1. Rb₄SnO₄ [#114]: DFT (r2SCAN) formation energy -1.59 eV atom⁻¹
2. RbAuCl₄ [#15]: BEEF-vdW formation energy -1.08 eV atom⁻¹ [observed: formation enthalpy -614 kJ/mol (isoperibol solution calorimetry)]
3. half-Heusler MnCoSb [#216]: DFT (r2SCAN) formation energy -0.14 eV atom⁻¹
4. Lu(NH₃)Br₃ [#2]: r2SCAN+rVV10 formation energy -1.29 eV atom⁻¹
5. BaMg₂CrN₄ [#31]: DFT (r2SCAN) formation energy -0.86 eV atom⁻¹
6. BaCaPb [Pnma]: PBEsol+D3 (remark: doubtful: it includes the strain energy of another functional's geometry) formation energy -0.71 eV atom⁻¹
7. GaTaO₄ [#65]: hybrid DFT (HSE06) formation energy -2.54 eV atom⁻¹
8. Cu₂MgS₂ [#164]: DFT (r2SCAN) formation energy -0.74 eV atom⁻¹
9. SrAgGa2Ge [Imm2]: DFT (r2SCAN) formation energy -0.42 eV atom⁻¹
10. Nb2Ni3Ge [P63/mmc]: revTPSS formation energy -0.42 eV atom⁻¹
11. ordered Cd₀.₈Mg₀.₂Se [#166]: hybrid DFT (HSE06) formation energy -0.76 eV atom⁻¹
12. Li4MgHg [P21/m]: DFT (r2SCAN) formation energy -0.20 eV atom⁻¹